Calculated properties

Pt2Te [No. 194] / r2SCAN / compression modulus 163 GPa
GeMg2O4 [No. 74] / r2SCAN / compression modulus 163 GPa; vs expt.: GeMg2O4 (Pnma): bulk modulus 120 GPa (Brillouin spectroscopy)